Simulation summary

Ni2Tl2TeO6 (C2/m, no. 12) by r2SCAN+U -> net spin moment 0.00 μB/atom
BeAg2GeTe4 (I-4, no. 82) by r2SCAN+rVV10 -> G 19 GPa, Young's modulus (Y) 51 GPa
Al2Mn2LaC (P4/mmm, no. 123) by r²SCAN -> La-5d N(E_F) per eV per La atom 0.53, La-4f N(E_F) per eV per La atom 0.063, Mn-3d N(E_F) per eV per Mn atom 0.46, Al-3p N(E_F) per eV per Al atom 0.18, C-2p N(E_F) per eV per C atom 0.18
NiNa2RbO2 (I4/mmm, no. 139) by r²SCAN -> in-plane (ab) hole effective mass 12 m_0, effective mass of holes in the c direction 6.5 m_0
Cu6Ca5O12 (P2/c, no. 13) by r²SCAN -> minimum copper–oxygen bond distance d_min 1.82 Å, minimum calcium–oxygen bond distance d_min 2.30 Å
YCu2P2 (P-3m1) by r²SCAN -> Y-site V_zz -0.24 ×10²¹ V/m², EFG asymmetry parameter η at the Y site 0.00, Cu-site V_zz 1.33 ×10²¹ V/m², EFG asymmetry parameter η at the Cu site 0.00, magnitude of the Cu quadrupole coupling constant 7.07 MHz, highest-frequency Cu NQR line 3.53 MHz
Co4IrZr (F-43m, no. 216) by PET-OMat-S (machine-learned potential) -> formation enthalpy -0.27 eV atom⁻¹
zircon lutetium orthovanadate, +2.4% uniaxial strain along [001] by PBEsol -> softest optical mode frequency at q = 0 (negative if unstable) 98.03 1/cm, average high-frequency dielectric constant 4.502, long-wavelength refractive index n_∞ averaged over polarisation directions 2.122, Δn (n_e − n_o) 0.193
SnCu2Pd2 (I4mm, no. 107) by PBEsol -> softest optical mode frequency at q = 0 (negative if unstable) 86.84 1/cm
VTaO4 (I41md, no. 109) by r²SCAN -> K_0 232 GPa
Mn3MgSe2Te2 (P3m1, no. 156) by PET-OMat-S (machine-learned potential) (remark: without LO-TO splitting) -> highest phonon wavenumber at q = 0 (without LO–TO splitting) 269 1/cm
Ir2La3Ge7 (Cmmm, no. 65) by r²SCAN -> small-sphere absorption in water over the 400–700 nm range 14 μm²/μm³, small-sphere absorption in water over the 700–1350 nm range 5.7 μm²/μm³
Mo4WFe5Sr10O30 (P-1, no. 2) by r2SCAN+U -> electron effective mass 1.70 m_0
Sb2Si3O9 (P63/m, no. 176) by r2SCAN and r2SCAN+rVV10 -> ε(0) 7.6
rhodium(111)–molybdenum mononitride (0001) interface by r2SCAN+rVV10 -> ideal work of separation 3.61 J/m^2, W_adh (upper limit 2 × metal surface energy) 3.61 J/m^2, Young's contact angle 69.3 °, vertical distance across the interface 1.42 Å
CuMg2P2O8 (P-1, no. 2) by r²SCAN -> electron effective mass m_e* at 8° to [110] 15 m_0, electron effective mass m_e* at 15° to [1−10] 31 m_0
Al2Ni2Mn (I4mm, no. 107) by r²SCAN -> G 66 GPa, Young's modulus (Y) 171 GPa
Mo15S19 (P63/m, no. 176) by r²SCAN -> average volume of molybdenum atoms by Bader partitioning 13.4 Å³, average volume of sulfur atoms by Bader partitioning 25.0 Å³
Zn7CaO12 (Im-3, no. 204) by optPBE-vdW -> reflectivity R(λ = 589 nm) 60.73 %, real refractive index (589 nm) 0.889, k at 589 nm 2.343, real refractive index (193 nm) 1.811, k at 193 nm 0.440
GaV7 (I4/mmm, no. 139) by PBEsol -> K_0 188 GPa
YBO2Se (Cmc21), Mg on Y's site, in the growth that favours it most by r2SCAN with HSE06 band edges (remark: further charges may be stable) -> defect formation energy of the 0 charge state for E_F at the valence band edge 1.89 eV, defect formation energy of the -1 charge state for E_F at the valence band edge 2.80 eV
Ca2O2H2BrCl (P3m1, no. 156) by r²SCAN -> mean net atomic charge of Ca from Bader analysis 1.61 e, mean net atomic charge of O from Bader analysis -1.37 e, mean net atomic charge of H from Bader analysis 0.57 e, mean net atomic charge of Br from Bader analysis -0.79 e, mean net atomic charge of Cl from Bader analysis -0.82 e
SnHgS (Cmcm, no. 63), free holes by HSE06 with spin–orbit coupling -> largest ratio of power factor to scattering time at room temperature 1.7 ×10¹⁰ W/(m K² s), largest ratio of power factor to scattering time at 600 K 6.9 ×10¹⁰ W/(m K² s), largest ratio of power factor to scattering time at 900 K 15 ×10¹⁰ W/(m K² s)
Nb2InC MAX phase (P63/mmc) by r²SCAN -> G 104 GPa, Young's modulus (Y) 259 GPa
Ga2CoZr (Cmcm, no. 63) by r²SCAN -> atomic volume 15.2 Å³ per atom
Pt14PdMg (P4/mmm, no. 123) by r²SCAN -> small-sphere absorption in water over the 400–700 nm range 13 μm²/μm³, small-sphere absorption in water over the 700–1350 nm range 2.1 μm²/μm³
RaHfP2O8 (C2/m, no. 12) by r²SCAN -> mean net atomic charge of Ra from Bader analysis 1.75 e, mean net atomic charge of Hf from Bader analysis 2.84 e, mean net atomic charge of P from Bader analysis 3.90 e, mean net atomic charge of O from Bader analysis -1.55 e
Ni4Sr3BaSi4 (I4mm, no. 107), +1.5% biaxial strain in the (100) plane by r²SCAN -> length of lattice vector c 18.41 Å, crystal density 4.131 g/cm^3, average nearest-neighbor distance 2.600 Å, shortest Ni–neighbor distance in the first coordination shell 2.274 Å, longest Ni bond length in the first coordination shell 2.288 Å, lattice strain perpendicular to the (100) planes -0.721 %
AuMgF5 (P-1, no. 2) by r2SCAN with spin–orbit coupling -> valence-band spin splitting 0.00 meV, linear-in-k valence-band spin-splitting parameter 0.00 eV Å, conduction-band spin splitting 0.00 meV, conduction band spin splitting parameter α_c 0.00 eV Å
Au3Ba (R-3m, no. 166) by r²SCAN -> plasma energy 4.41 eV, root mean square (RMS) electron velocity on the Fermi surface 8.52 ×10⁵ m/s, λ × ρ_0 23.5 ×10⁻¹⁶ Ω m², minimum plasma frequency 1.92 eV, maximum Drude plasma frequency 5.23 eV, ρλ product along the best axis 17.3 ×10⁻¹⁶ Ω m²
Hf3Si (P42/n, no. 86) by r²SCAN -> formation enthalpy -0.55 eV atom⁻¹
Nb (Pm-3n) by mBEEF -> atomic volume 18.0 Å³ per atom [measured: Nb (Im-3m): volume 18.56 Å³/atom (diffraction)]